Calculated properties

Formula  Space group  System  Method  Coherence fraction κ_C/κ_L at 300 K (MLIP, BTE) [%]  Γ_4ph/Γ_total of heat-carrying modes (300 K, BTE, ML potential) [%]  Thermal-conductivity-weighted median phonon mean free path at 300 K from the BTE with a machine-learning interatomic potential [nm]  a-axis lattice thermal conductivity at 300 K (BTE, machine-learned potential) [W/mK]  Lattice thermal conductivity κ_b at 300 K from BTE calculations with an ML potential [W/mK]  c-axis lattice thermal conductivity at 300 K from the Boltzmann transport equation with a machine-learned potential [W/mK]  experiment
BaThTe3  Pnma, orthorhombic  temperature: 300  Boltzmann equation in PET-MAD, on a structure that the potential relaxed and DFT didn't  20.00  15.0  5.0  0.84  0.98  0.81  -
BaMg2P2  P-3m1  temperature: 300, grain: 50  Boltzmann equation in PET-MAD, on a structure that the potential relaxed and DFT didn't  1.34  4.5  53.2  6.73  6.73  5.27  -
alpha-GeSe  Pnma, orthorhombic  temperature: 300  Boltzmann equation in PET-OMAD, on a structure that the potential relaxed and DFT didn't  6.00  15.0  9.5  0.86  3.99  1.94  thermal conductivity 1.57 W/(m K) (polycrystal, 94% dense, 300 K, laser flash), thermal conductivity 1.8 W/(m K) (polycrystal, 300 K)
MgVO2  R-3m  temperature: 300  Boltzmann equation in PET-OMat, on a structure that the potential relaxed and DFT didn't  0.79  12.4  20.9  26.13  26.13  20.25  -